Calculated properties

According to r2SCAN meta-GGA, Y₁₂Co₆Ga [Im-3, #204] has a maximum local magnetic moment of 1.02 μB, a spontaneous magnetization of 0.03 T, a magnitude of the spin polarisation of the Fermi-level density of states of 43 % and a min(E_non-FM) − E_FM of 14 meV per magnetic atom.
According to r2SCAN+U+rVV10, YFeAsO₆ [Pna2₁, #33] has a maximum local magnetic moment of 3.41 μB, a spontaneous magnetization of 0.00 T and a min(E_non-FM) − E_FM of -5 meV per magnetic atom.
At the r2SCAN meta-GGA level, Mn₄CoNi₃Ge₄ [Pm, #6] (remark: the magnetic order is undecided) shows a maximum local magnetic moment of 3.69 μB, a spontaneous magnetization of 0.00 T, a magnitude of the spin polarisation of the Fermi-level density of states of 0.00 % and a min(E_non-FM) − E_FM of -1.1 meV per magnetic atom.
At the r2SCAN meta-GGA level, MnCo3 [Cmcm] shows a maximum local magnetic moment of 3.37 μB, a spontaneous magnetization of 2.30 T, a magnitude of the spin polarisation of the Fermi-level density of states of 52 % and a min(E_non-FM) − E_FM of 166 meV per magnetic atom. Measurements on Co0.75Mn0.25 (alloy, Fm-3m) find an ordered moment of 0.6 μB (for Co, average moment) and a saturation moment per atom of 0.5 μB (magnetisation).
At the r2SCAN meta-GGA level, CaIrO₄ [P2/c, #13] shows a maximum local magnetic moment of 0.86 μB, a spontaneous magnetization of 0.00 T and a min(E_non-FM) − E_FM of -225 meV per magnetic atom.
At the r2SCAN+U level, RbCrUO6 [P21/c] shows a maximum local magnetic moment of 0.80 μB, a spontaneous magnetization of 0.00 T and a min(E_non-FM) − E_FM of -2 meV per magnetic atom.
At the r2SCAN+rVV10 level, 2H-NbSe₂ (remark: the magnetic order is undecided) shows a maximum local magnetic moment of 0.54 μB, a spontaneous magnetization of 0.15 T, a magnitude of the spin polarisation of the Fermi-level density of states of 55 % and a min(E_non-FM) − E_FM of 2 meV per magnetic atom.
According to r2SCAN meta-GGA, NiMo₂N₃ [P-31m, #162] has a maximum local magnetic moment of 1.34 μB, a spontaneous magnetization of 0.11 T, a magnitude of the spin polarisation of the Fermi-level density of states of 85 % and a min(E_non-FM) − E_FM of -56 meV per magnetic atom.
At the r2SCAN meta-GGA level, Y3MgSn2 [P4/mmm] shows a maximum local magnetic moment of 0.06 μB, a spontaneous magnetization of 0.01 T and a magnitude of the spin polarisation of the Fermi-level density of states of 12 %.
According to HSE06+D3, CuFeGaRhO₅ [P3m1, #156] (remark: the magnetic order is undecided) has a maximum local magnetic moment of 3.68 μB, a spontaneous magnetization of 0.00 T and a min(E_non-FM) − E_FM of -335 meV per magnetic atom.
At the r2SCAN+U level, Cu₂ScO₄ [C2/c, #15] shows a maximum local magnetic moment of 0.63 μB, a spontaneous magnetization of 0.00 T and a min(E_non-FM) − E_FM of -5 meV per magnetic atom.
At the r2SCAN meta-GGA level, Hf₁₅NbO₃₂ [P1, #1] (remark: the magnetic order is undecided) shows a maximum local magnetic moment of 0.45 μB, a spontaneous magnetization of 0.02 T and a min(E_non-FM) − E_FM of 0.0 meV per magnetic atom.
According to HSE06 hybrid DFT, Cr₈V₃O₁₈ [P1, #1] has a maximum local magnetic moment of 2.47 μB, a spontaneous magnetization of 0.00 T and a min(E_non-FM) − E_FM of -28 meV per magnetic atom.
According to r2SCAN meta-GGA, Fe₅Ir₃ [P4/mmm, #123] has a maximum local magnetic moment of 3.33 μB, a spontaneous magnetization of 0.00 T, a magnitude of the spin polarisation of the Fermi-level density of states of 0.00 % and a min(E_non-FM) − E_FM of -6 meV per magnetic atom.
According to r2SCAN+U, Mg2CoNb2O8 [C2/c] (remark: the magnetic order is undecided) has a maximum local magnetic moment of 2.61 μB, a spontaneous magnetization of 0.24 T and a min(E_non-FM) − E_FM of 0.0 meV per magnetic atom.
At the r2SCAN meta-GGA level, FeRhAl₂ [P4/mmm, #123] shows a maximum local magnetic moment of 2.14 μB, a spontaneous magnetization of 0.00 T, a magnitude of the spin polarisation of the Fermi-level density of states of 0.00 % and a min(E_non-FM) − E_FM of -48 meV per magnetic atom.
According to OFR2, inverse Heusler Fe₂CoGa has a maximum local magnetic moment of 2.57 μB, a spontaneous magnetization of 1.38 T, a magnitude of the spin polarisation of the Fermi-level density of states of 40 % and a min(E_non-FM) − E_FM of 75 meV per magnetic atom. In experiments on Fe2CoGa (L2_1, Fm-3m), the saturation moment per atom is 1.27 μB.
At the r2SCAN meta-GGA level, Mn₂Fe₃Al₃ [Immm, #71] shows a maximum local magnetic moment of 3.38 μB, a spontaneous magnetization of 0.00 T, a magnitude of the spin polarisation of the Fermi-level density of states of 0.00 % and a min(E_non-FM) − E_FM of -27 meV per magnetic atom.